First-principles data

Q: What does PBE0 give for barium manganese trioxide (P63mc, hexagonal)?
A: The site-resolved spin magnetic moment of Mn is 2.54 Bohr magnetons.
Experiment gives BaMnO3 (P63/mmc) an ordered moment of 1.31 μB (for Mn, 1.7 K, neutron powder diffraction).